Simulation summary

At the anisotropic Eliashberg theory in r2SCAN level, In2Mg (Cmmm, orthorhombic) shows a T_c (anisotropic Eliashberg, r2SCAN) of 1.5 K.

At the SevenNet-l3i5 (machine-learned potential) level, α-diplatinum silicide (+2.25% [100]/[001] shear strain) (remark: doubtful: this method may have relaxed the cell to another structure than the given one) shows a lowest optical phonon frequency at Γ (imaginary shown as negative) of 126.1 cm⁻¹.

At the r²SCAN level, Ag3Cs3P2 (R-3m, rhombohedral) shows an enthalpy of formation of -0.41 eV atom⁻¹.

According to GGA-PBEsol, TaZr2C3 (P-3m1, trigonal) has a ρ_0 × λ (∥ c) of 12.43 10⁻¹⁶ Ω m².

According to GGA-PBE, antifluorite dimagnesium silicide has an average volume per atom of 21.6 Å^3/atom. Experimentally, Mg2Si (Fm-3m) has a volume of 21.22 Å³/atom (diffraction).

According to r2SCAN+U, VNiK2Br6 (P2_1/c, monoclinic) has a magnetic moment per atom of 0.50 μB/atom.

At the revTPSS level, body-centered cubic elemental barium (under an applied pressure of 6 GPa) (remark: doubtful) shows a mean Fermi speed of 4.512 10⁵ m/s.

According to HSE, post-perovskite magnesium metagermanate has a calculated E_g of 4.73 eV. In experiments on MgGeO3 (Pbca), the optical gap is 5.68 eV (polycrystal, 295 K, diffuse reflectance).

At the HSE level, Cs2Al[B(OH)4](OH)4 (P4/n) shows a calculated smallest direct band-gap energy E_g,dir of 6.69 eV.

At the r2SCANh level, SrHgSeS (Cm) shows a calculated E_g of 2.56 eV.

At the r2SCAN+U level, CoLiRb2F6 (P6_3mc, hexagonal) shows an enthalpy of formation of -2.78 eV atom⁻¹.

At the r2SCAN with independent particles and HSE06's gap level, AsPSe3 (R3) (gap: HSE06, wavelength: 589, thickness: 50) shows a polarization anisotropy of the absorption onset of 0.01 eV, an absorption coefficient at 589 nm of 18.87 per μm, a photovoltaic efficiency limit for an absorber thickness of 50 nm of 22.8 % and an IPA optical dielectric constant of 14.46.

According to r2SCAN+rVV10, BeCs2B2O5 (Imm2, orthorhombic) has an average volume per atom of 16.9 Å^3/atom.

At the PBEsol0 level, 1T-stannic selenide (P-3m1, trigonal) (biaxially strained by -3% in the (0001) plane) shows a calculated E_g of 1.56 eV. In the lab, unstrained SnSe2 (trigonal, P-3m1) shows a band gap of 0.97 eV (indirect).

At the PBE0 level, In7P6As (Cm, monoclinic) shows a calculated E_g of 1.89 eV.

At the GGA-PBEsol level, beta-plumbous oxide (Pbcm, orthorhombic) shows an ε(0) of 54.6. In the lab, it shows a static permittivity of 25.9 (β-PbO massicot, orthorhombic).

At the PET-OMAD-S (machine-learned potential) level, AlBP2 (P-4m2, tetragonal) shows an average volume per atom of 15.7 Å^3/atom.

At the r²SCAN level, ZrSnB2O6 (R-3, rhombohedral) shows a m_h* along the heaviest direction of 1.82 m_e, a VB1–VB2 splitting at the VBM of 1.52 eV, a minimum CB to CB+1 separation ΔE_min around the CBM of 0.11 eV, a closest approach in energy of the top valence band to the next lower band around the VBM of 1.27 eV, an energy of the lowest opposite-spin conduction state above the conduction band minimum of 0.00 eV and a splitting between the spin-up and spin-down valence band maxima of 0.00 eV.

According to r2SCAN+U, Co2LiO4 (P2/m, monoclinic) has a maximum local magnetic moment of 1.02 μB, a net magnetization of 0.00 T and a lowest energy among non-FM spin configurations, referenced to FM of -19 meV per magnetic atom.

At the derived from perturbation theory for the dielectric response (r2SCAN) level, SbSeI (Pmn21) shows an in-plane birefringence of 1.609.

According to VASP (PBEsol), CuGaSe2 with K impurities at 10^18.8 cm⁻³, obtained under growth conditions of T = 650 °C, anion share 1 and Cu share 0.75 has an acceptor ionisation energy of 0.0408 eV, a log₁₀ solid solubility (cm⁻³) of 12.15 and a supersaturation (μ − μ_sat) of 1.22 eV.

According to HSE, LiBiSe2 (P3m1) has a calculated E_g of 1.84 eV.

At the GGA-PBE level, ZnMgO2 (R3m, rhombohedral) ((0001) in-plane biaxial strain of -4.5%, no out-of-plane cell relaxation) shows an ε(0) of 6.8.

At the DFT code (PBE) level, NbC on nitride planes Al·Al·Al·Al·Al·Al·Al·Al·Al on GaN at −2.4% strain, In in channel plane 3 (remark: planes in order from the GaN) shows a sheet carrier density n_s of 14.8 10¹²/cm², an average Φ_B of 2.14 eV, a minimum nitride-plane buckling of 0.61 angstrom, a 2DEG depth z_2DEG of 6.01 angstrom and an intersubband energy separation ΔE of 1.15 eV.